## InAgSi2O6 (I-42m)
DFT-r2SCAN results
computed lowest direct bandgap: 1.758 eV

## PdSeS (P212121)
HSE06+D3 results
computed smallest direct band-gap energy Eg,dir: 1.50 eV
D_calc: 6.13 g cm⁻³
energy above the lowest-energy combination of other phases: 11 meV atom⁻¹
lab value: PdSeS (alloy, Pbca): band gap = 0.65 eV

## Pd2In3 (P-3m1)
DFT-PBEsol results
unit cell dimension a: 4.529 Å
lattice parameter c: 5.527 Å
D_calc: 9.425 g cm⁻³
average nearest-neighbor distance: 2.741 Å
lab value: a = 4.52, c = 5.49 Å (D5_13)

## CuAu-ordered Ga2PAs (P-4m2), +1.5% biaxial strain in the (001) plane
PBE0@PBE results
computed E_gap: 2.35 eV
lab value: unstrained Ga2PAs (alloy, F-43m): band gap = 2.0 eV (300 K)

## InHf3S6 (P-31m)
DFT-r2SCAN results
D_calc: 5.27 g cm⁻³
cohesive energy Ec: 5.51 eV per atom
DOS at EF: 0.306 per eV per atom

## ICl3 (P-1)
r2SCAN+rVV10 results
ΔHf: -0.35 eV per atom
lab value: formation enthalpy = -89.5 kJ/mol (298 K)

## GaTeCl (Pnnm)
r2SCAN+rVV10 results
average electron effective mass: 0.47 m_0

## K2GaAlTe4 (P42/mcm)
r2SCAN+rVV10 results
net spin moment: 0.00 μB per atom

## Hf3SiO8 (C2/m)
HSE06@PBE results
computed E_gap: 4.52 eV

## rutile SnO2 (P42/mnm), under biaxial strain of -3% in the (001) plane
rigid-ion Morse (force field) results
wavenumber of the lowest-lying optical phonon at the Brillouin zone centre (negative if imaginary): 134.8 cm⁻¹

## SrCuSn2Ge (I4mm)
DFT-r2SCAN results
computed E_gap: 0.00 eV

## KLi3Se2 (P-3m1)
r2SCAN+rVV10 results
remark: without LO-TO splitting
highest-frequency Γ mode without LO–TO splitting: 411 cm⁻¹

## β-TeI
r2SCAN+rVV10 results
net spin moment: 0.00 μB per atom

## Tl4NpO5 (I4/m)
DFT-r2SCAN results
D_calc: 9.70 g cm⁻³
energy above the lowest-energy combination of other phases: -35 meV atom⁻¹
cohesive energy Ec: 4.41 eV per atom

## BaSb2 (Cmmm)
DFT-PBE results
computed E_gap: 0.00 eV

## LaTiNbO6 (Cm)
DFT-r2SCAN results
D_calc: 4.99 g cm⁻³
energy above the lowest-energy combination of other phases: 21 meV atom⁻¹
cohesive energy Ec: 6.94 eV per atom